r2SCAN+rVV10 run on K4Cu2SbAs (Amm2) finished: atomic volume = 29.5 Å³/atom
r2SCAN run on Ce3Mn4Si4 (Immm) finished: atomic volume = 19.0 Å³/atom
r2SCAN run on SrP5 (P21/m) finished: atomic volume = 22.7 Å³/atom
r2SCAN+rVV10 run on Ba8NiAg2 (C2/m) finished: atomic volume = 49.4 Å³/atom
r2SCAN run on BaZnBe2O4 (P-62c) finished: atomic volume = 12.1 Å³/atom
r2SCAN run on Ce4NS3Cl3 (Cmc21) finished: atomic volume = 24.0 Å³/atom
r2SCAN+U run on BaCo2(AsO4)2 (R-3) finished: atomic volume = 13.1 Å³/atom; vs experiment: volume 13.08 Å³/atom (293 K, diffraction)
EAM (force field) run on Ta2Mo8AlNi (P-1) finished: atomic volume = 15.8 Å³/atom
r2SCAN+rVV10 run on SrLa2Si2O8 (R-3m) finished: atomic volume = 12.7 Å³/atom
r2SCAN run on TiGa3Si2 (P6/mmm) finished: atomic volume = 15.6 Å³/atom
PBEsol run on cubic Laves phase CaAl2 finished: atomic volume = 20.8 Å³/atom; vs experiment: volume 21.49 Å³/atom (diffraction)
GAM run on ScRuNiAl (F-43m) finished: atomic volume = 14.5 Å³/atom